| Crystal | Symmetry | Case | Functional | Volume per atom [Å³ per atom] | measured |
|---|---|---|---|---|---|
| LiRbSiAs2 | C2/m, #12 | - | r2SCAN+rVV10 | 24.0 | - |
| RuAl2 | Fddd | -1% biaxial strain in the (001) plane | DFT (PBEsol) | 13.6 | - |
| RuSrO3 | I4/mcm, #140 | (100) plane strained biaxially by +2.4% | r2SCAN meta-GGA | 12.5 | unstrained RuSrO3 (Pnma): volume = 12.08 Å³/atom (diffraction) |
| Th4Ge3S | R-3m, #166 | - | r2SCAN+rVV10 | 26.9 | - |
| Pd2LaB2C | I4/mmm, #139 | - | r2SCAN meta-GGA | 13.4 | - |
| Ni5Lu | P6/mmm, #191 | - | DFT (PBEsol) | 12.7 | volume = 13.39 Å³/atom (diffraction) |
| RuLaGe | P4/nmm, #129 | - | r2SCAN meta-GGA | 22.2 | - |
| ScO2H | Pmn2_1, #31 | - | r2SCAN+rVV10 | 9.4 | - |
| Nb4MoC2N3 | P-6m2 | - | DFT (PBEsol) | 10.7 | - |
| InAuPd4 | C2/m, #12 | P = 12 GPa | r2SCAN+SOC | 15.0 | - |
| IrRh5 | Cmmm, #65 | - | r2SCAN meta-GGA | 13.8 | - |
| SnCoSc | Pnma, #62 | - | r2SCAN meta-GGA | 18.5 | - |